Calculated properties

Q: What does PET-OMAD-S (machine-learned potential) give for KH (Fm-3m)?
A: The bulk modulus B0 is 14 GPa.
In experiments on it, the bulk modulus is 15.6 GPa (powder, high-pressure X-ray diffraction).

Q: What does r2SCAN give for cubic LiNbIrIn (No. 216)?
A: The bulk modulus B0 is 167 GPa.

Q: What does PBEsol give for body-centered cubic K (at 6 GPa)?
A: The bulk modulus B0 is 21 GPa.
As measured, K (bcc, Im-3m) at ambient pressure has a bulk modulus of 3.2 GPa (298 K).

Q: What does MACE-MPA-0 (machine-learned potential) give for tetragonal WCo₂Ag (No. 123)?
A: The bulk modulus B0 is 209 GPa.

Q: What does PBE give for WB (P213)?
A: The bulk modulus B0 is 287 GPa.
As measured, WB (I41/amd) has a bulk modulus of 381 GPa (powder, radial X-ray diffraction in a diamond anvil cell to 36 GPa).

Task: estimate the PET-MAD-S 1.6 (machine-learned potential) result for tetragonal Nb₂Si₂CN (No. 99).
Answer: bulk modulus B0 223 GPa

Task: estimate the PBEsol result for Heusler TiCu₂In (No. 225).
Answer: bulk modulus B0 139 GPa

Q: What does PBE give for Mg4Ag7Ga5 (P-43m)?
A: The bulk modulus B0 is 66 GPa.

Task: estimate the PET-OMat-S (machine-learned potential) result for TiVCN (P3m1).
Answer: bulk modulus B0 274 GPa

Q: What does PBE give for LiF (Fm-3m)?
A: The bulk modulus B0 is 67 GPa.
Experiment gives it a bulk modulus of 67.1 GPa (NaCl structure, 298 K, adiabatic).

Task: estimate the PBE result for rhombohedral V₂MoN₃ (No. 166).
Answer: bulk modulus B0 337 GPa

Q: What does PBEsol give for CuAu-ordered InGaP₂ (No. 115) (+1% biaxial strain in the (001) plane)?
A: The bulk modulus B0 is 71 GPa.

Task: estimate the PBEsol result for monoclinic Cs₂KLa₃S₆ (No. 12).
Answer: bulk modulus B0 40 GPa

Q: What does MACE-MPA-0 (machine-learned potential) give for tetragonal In₂GaAs₂Sb (No. 119)?
A: The bulk modulus B0 is 49 GPa.

Task: estimate the PBEsol result for alpha-MoB₂ (No. 191).
Answer: bulk modulus B0 321 GPa
In the lab, MoB2 (P6/mmm) shows a bulk modulus of 317 GPa (powder, synchrotron XRD in a diamond anvil cell to 32.1 GPa).

Task: estimate the PBE result for cubic LiH (No. 220).
Answer: bulk modulus B0 25 GPa
Experimentally, LiH (Fm-3m) has a bulk modulus of 34.8 GPa (polycrystal, 298 K, isothermal, 7Li isotope, Born-Mayer fit, static compression).

Q: What does r2SCAN+rVV10 give for β1-K₂ThF₆?
A: The bulk modulus B0 is 54 GPa.

Q: What does PET-OMAD-S (machine-learned potential) give for cubic VW (No. 221)?
A: The bulk modulus B0 is 235 GPa.

Q: What does EAM (force field) give for trigonal CoCuAl₃ (No. 156)?
A: The bulk modulus B0 is 90 GPa.

Task: estimate the PET-OMAD-S (machine-learned potential) result for Au (at 6 GPa).
Answer: bulk modulus B0 197 GPa
Experiment gives Au (Fm-3m) at ambient pressure a bulk modulus of 165 GPa (typical value).

Q: What does r2SCAN give for tetragonal ScAlC (No. 129)?
A: The bulk modulus B0 is 123 GPa.

Q: What does PBEsol give for cubic AuAgCd₂ (No. 225)?
A: The bulk modulus B0 is 108 GPa.

Task: estimate the r2SCAN+rVV10 result for cubic Tl₂IBr (No. 225).
Answer: bulk modulus B0 25 GPa

Q: What does PET-OMat-S (machine-learned potential) give for cubic Ta₂C (No. 227) (remark: doubtful: the cell is unstable against strain in DFT)?
A: The bulk modulus B0 is 237 GPa.